Calculated properties

tetragonal Sc<sub>5</sub>SbTe<sub>4</sub> [I4/m]; PET-OMat-S (machine-learned potential); formation energy: -1.08 eV per atom
BaAuGa [P63/mmc]; r²SCAN; formation energy: -0.66 eV per atom
orthorhombic TaRhTe<sub>4</sub> [Pmn2<sub>1</sub>]; r²SCAN+rVV10; formation energy: -0.47 eV per atom
monoclinic Zr<sub>2</sub>SnO<sub>5</sub> [P2<sub>1</sub>/c]; r²SCANh; formation energy: -3.14 eV per atom
rhombohedral Al<sub>4</sub>N<sub>2</sub>PSb [R3m]; PET-OMat-S (machine-learned potential) (remark: doubtful: it includes the strain energy of another functional's geometry); formation energy: -0.54 eV per atom
Ca4PdAu3 [I4/mmm]; r²SCAN; formation energy: -0.78 eV per atom
AlSb [F-43m]; r²SCAN; formation energy: -0.27 eV per atom [observed: formation enthalpy = -50.4 kJ/mol, or -0.2612 eV/atom (298 K, tabulated standard enthalpy)]
tetragonal ordered CdS<sub>0.25</sub>Se<sub>0.5</sub>Te<sub>0.25</sub> [P-4m2]; WC; formation energy: -0.51 eV per atom
Ba4US6 [R-3c]; r²SCAN+rVV10; formation energy: -2.31 eV per atom
AlBr3 [P21/c]; r²SCAN0; formation energy: -1.33 eV per atom [observed: formation enthalpy = -527.2 kJ/mol (monoclinic, 298 K)]
Nb3Hf3GeSi2 [P-62m]; SevenNet-l3i5 (machine-learned potential); formation energy: -0.50 eV per atom
orthorhombic MgMn<sub>2</sub>B<sub>4</sub> [Immm]; r²SCAN; formation energy: -0.28 eV per atom